Sc4As3Te (Cmmm) by r2SCAN -> V/N 21.7 Å³ per atom
Cu3WTe4 (P-43m) by r2SCAN+rVV10 -> EFG asymmetry parameter η at the Te site 0.00
monoclinic silica (Cm) by r2SCAN -> average atomic basin volume of silicon from Bader analysis 2.7 Å³, average atomic basin volume of oxygen from Bader analysis 18.3 Å³
trigonal Cs3KTl2H6 (P-3m1) by r2SCAN+rVV10 -> energy offset between the first and second valence bands 1.19 eV
alpha-tin selenide by r2SCAN+rVV10 -> layer exfoliation energy 32.3 meV/Å^2, depth of the highest occupied state below the vacuum level in an isolated layer 4.658 eV, 2D magnetization M2D of a freestanding layer 0 μB per nm², theoretical minimum vertical gap of the isolated monolayer minus its band gap 0.17 eV, theoretical band gap increase from bulk to freestanding monolayer 0.53 eV
CsRb7Au8 (R-3m) by r2SCAN -> V/N 42.8 Å³ per atom
chalcopyrite GaAlAs2, silicon atom occupying an aluminum lattice site, in the growth regime where the defect forms most readily by r2SCAN with HSE06 band edges -> ΔEf(q = +1) with the Fermi energy at the VBM -0.57 eV, ΔEf(q = 0) with the Fermi energy at the VBM 1.34 eV, ΔEf(q = -1) with the Fermi energy at the VBM 3.37 eV
cubic Sr11In7 (Fm-3m) by r2SCAN -> net magnetization 0.00 μB per atom
hexagonal AuCr2HS4 (P-6m2) by r2SCAN+SOC -> magnetocrystalline anisotropy coefficient -0.43 MJ/m³, magnetic anisotropy energy (MAE) -0.19 meV per magnetic atom
hexagonal CaC12 (P6/mmm) by r2SCAN+rVV10 -> V/N 9.5 Å³ per atom
LaScAl2 (P4/mmm) by r2SCAN -> resistivity × MFP, worst axis 22.9 ×10⁻¹⁶ Ω m²
B2 ScAg (Pm-3m) by LAK -> ΔHf -0.10 eV/atom; vs expt.: formation enthalpy = -52.5 kJ/mol
InxAl1−xSb (x = 0.875)/InxAl1−xSb (x = 0.6875) heterojunction, strained to InSb (001) by HSE06+SOC -> CBO (second layer relative to the first layer) 0.181 eV, VBO (first layer relative to the second layer) 0.033 eV, theoretical Eg(first layer) 0.234 eV, theoretical Eg(second layer) 0.448 eV
monoclinic Sn5Se4 (P2_1/c) by r2SCAN+rVV10 -> electron effective mass me* along the b direction 0.25 mₑ, effective electron mass at 8° to the [101] direction 0.30 mₑ, effective electron mass at 20° to the [10−1] direction 1.2 mₑ
NbGe2 (P6222) by r2SCAN -> median phonon energy weighted by contribution to the resistivity at 77 K 19 meV
trigonal AuNb2Te4 (P3m1) by r2SCAN+rVV10 -> hyperbolic bandwidth 0.00 eV, average interband ε₂ between 800 and 2500 nm 4.1
rhombohedral Bi6GeTe10 (R-3m), free carriers (electrons) by r2SCAN+SOC (remark: The undoped crystal's own electrons and holes change the coefficient by 10 μV/K or more up to 10¹⁹ per cm³ at 300 K, up to 10¹⁹ at 600 K and up to 10²⁰ at 900 K, and the second set's often at heavier doping and lower temperature too. Those values hang on the gap, and on giving electrons and holes the same relaxation time. r2SCAN usually makes a gap too narrow. HSE06 gives these bands a gap of 0.02 eV) -> Seebeck coefficient (1e+18 cm⁻³ doping, 600 K) -4 uV/K, Seebeck coefficient (1e+19 cm⁻³ doping, 600 K) -56 uV/K, Seebeck coefficient (1e+20 cm⁻³ doping, 600 K) -101 uV/K
monoclinic Cs3RbGa4H4 (Pm) by v2-sregTM -> average DOS within approximately ±0.4 eV of the Fermi level 0.263 states/eV per atom
tetragonal CaMg2Ga (P4/nmm) by r2SCAN -> interband part of Im ε(ω) at a photon energy of 0.5 eV 23, interband part of Im ε(ω) at a photon energy of 0.75 eV 30, interband part of Im ε(ω) at a photon energy of 1 eV 43, interband part of Im ε(ω) at a photon energy of 1.25 eV 43, interband part of Im ε(ω) at a photon energy of 1.5 eV 34, interband part of Im ε(ω) at a photon energy of 2 eV 21
hcp gold, ε_[11-20] = +1%, uniaxial by HSE12s (remark: doubtful: the k-mesh, or the interpolation on it, may be too coarse) -> minimum optical phonon frequency ω_min at the Γ point (imaginary modes negative) 43.71 cm^-1
tetragonal NiIr (P4/mmm) by r2SCAN -> ⟨q_Bader⟩(Ni) 0.32 e, ⟨q_Bader⟩(Ir) -0.32 e
bismuth silicon niobium oxide glass (Si/(Bi+Si+Nb) = 0.16, Nb/(Bi+Si+Nb) = 0.15) by r2SCAN+rVV10 (remark: a learned potential made the glass) -> density 7.144 g/cm³, modulus of elasticity in tension 49.384 GPa, average cation coordination number 5.239, average bond length d_avg 2.174 Å, formation energy E_f -1.923 eV/atom
IrRh (Pmmn) by AM05 (remark: doubtful) -> mean Fermi velocity ⟨vF⟩ 4.823 10⁵ m/s
hexagonal Ti2PtCuAl2 (P-6m2), -2.4% [1-100] uniaxial strain, lateral dimensions fixed by r2SCAN -> ⟨dNN⟩ 2.548 Å, shortest bond length from Al to its first coordination sphere 2.457 Å, maximum first-shell bond length around aluminum 2.849 Å